Simulation summary

Calculations on Mn₂Ga₂S₅ (manganese gallium sulfide) (P3̄m1) with HSE06 hybrid DFT yield a calculated minimum direct band gap of 1.79 eV. Measurements on it find a smallest direct gap of 1.92 eV (powder, diffuse reflectance).
With r2SCAN meta-GGA, we obtain for MgTe₆O₁₃ (R3̄) a calculated minimum direct band gap of 3.60 eV and a calculated E_gap with SO coupling of 3.45 eV.
With HSE06 hybrid DFT, we obtain for antimony sulfate (R3̄c) a calculated minimum direct band gap of 5.14 eV, a calculated E_gap with SO coupling of 4.96 eV and a calculated min. direct gap (incl. SOC) of 4.97 eV.
Calculations on CuVN₂ (copper vanadium nitride) (Pna2₁) with r2SCAN meta-GGA yield a calculated minimum direct band gap of 0.74 eV.